DFT results

Compound; Symmetry; System; Theory; Remark; Result; measured
Na2TeO3; P21/c; (011) facet, terminated by O over Te; r²SCAN; -; tensile surface stress averaged over directions 0.5 N/m; -
Sr2GaSbO6; Fm-3m; electrons; HSE06 with spin–orbit coupling; -; "Seebeck coefficient at 600 K (doping 1e+18 per cm³) -398 μV/K; Seebeck coefficient at 600 K (doping 1e+19 per cm³) -208 μV/K; Seebeck coefficient at 600 K (doping 1e+20 per cm³) -67 μV/K"; -
ZrPS; Immm; -; r²SCAN; -; mean interband ε2 from 800 to 2500 nm 7.1; -
YWN3; Ama2; (010) facet, terminated by N over W, from the bulk band edges; r²SCAN; -; surface electron affinity 4.01 eV; -
Sc2TiN3; I4/mmm; -; r²SCAN+rVV10; -; "shear modulus 187 GPa; Young's modulus 446 GPa"; -
Rb8CrZr6Br20; Fm-3m; -; r²SCAN+rVV10; -; "energy above hull 0.0 meV/atom; cohesive energy 3.86 eV/atom; density 4.16 g/cm³"; -
Pb5SnSe6; C2/m; -; WC; -; energy of formation -0.57 eV/atom; -
C5FeO5; C2/c; (001) biaxial strain, ε = +1%; rVV10; -; mean electron mass 4.58 m_e; -
YRhIr2B; P4/mmm; -; r²SCAN; -; energy of formation -0.76 eV/atom; -
Zr4ON3; Pm-3m; -; PBEsol; -; "density 7.47 g/cm³; energy above competing phases 70 meV/atom; states at Fermi level 0.36 per eV per atom"; -
LiNbCl6; R-3; Nb-site W; r²SCAN+rVV10 with HSE06 band edges; The perfect crystal gains by a distortion that a defect or a carrier set off in another calculation, so it is probably unstable at 0 K, and these numbers are for the undistorted form; emission width at 300 K (hole capture at charge 0) 0.43 eV; -
Zr3Cu4; I4/mmm; -; r²SCAN; -; "magnetisation 0.038 T; spin polarisation at Fermi level -7 %"; -
BaAu3P; Cmcm; -; r²SCAN; -; "absorption of a small sphere in water (400 to 700 nm) 23 μm²/μm³; absorption of a small sphere in water (700 to 1350 nm) 7.2 μm²/μm³"; -
WMo2Te6; P-6m2; -; HSE06; -; calculated band gap 1.24 eV; -
Ni8Ir18Au; Immm; Au in dilute solid solution; r²SCAN; with the Au on Ir; "heat of solution of the dopant 1.26 eV; heat of solution of the dopant at saturation 1.26 eV; change of volume by one atom of the dopant 3.2 Å³"; -
Y2ZrO5; Pnma; electrons; r²SCAN with spin–orbit coupling; -; "Seebeck coefficient at 300 K (doping 1e+18 per cm³) -463 μV/K; Seebeck coefficient at 300 K (doping 1e+19 per cm³) -268 μV/K; Seebeck coefficient at 300 K (doping 1e+20 per cm³) -102 μV/K"; -
CaPtZn; Cmcm; -; r²SCAN; -; states at the Fermi level 0.37 per eV per atom; -
rhombohedral Sb; -; (11-20) biaxial strain, ε = -0.5%; HSE06; -; volume 30.9 Å³/atom; unstrained Sb (R-3m): volume = 29.99 Å³/atom (78 K, diffraction)
Ti4NbSiSb2; I4/mcm; -; r²SCAN; -; "reflectance (450 nm) 47 %; reflectance (550 nm) 46 %; reflectance (633 nm) 51 %; reflectance (650 nm) 53 %"; -
Y2CuAu3Si4; P-4m2; -; r²SCAN; -; resistivity times mean free path along worst axis 64.1 ×10⁻¹⁶ Ω m²; -
fluorite CaF2; -; 300 K; r²SCAN; -; "frequency below which heat is carried in 100 nm grains (50%) 161 cm-1; frequency below which heat is carried in 100 nm grains (90%) 281 cm-1"; -
V13W3; Amm2; -; r²SCAN; -; "reflectance (450 nm) 53 %; reflectance (550 nm) 54 %; reflectance (633 nm) 54 %; reflectance (650 nm) 54 %"; -
CaCoIrAs2; I-4m2; -; r²SCAN; -; states at Fermi level with spin-orbit coupling 0.39 per eV per atom; -
BaGaAsO; P63mc; -; r²SCAN with spin–orbit coupling; -; "undoped conductivity over relaxation time (a, 600 K) 4.9e-05 ×10¹⁸ per Ω m s; undoped conductivity over relaxation time (a, 900 K) 0.0056 ×10¹⁸ per Ω m s; undoped conductivity over relaxation time (c, 600 K) 1.1e-06 ×10¹⁸ per Ω m s; undoped conductivity over relaxation time (c, 900 K) 9.9e-05 ×10¹⁸ per Ω m s"; -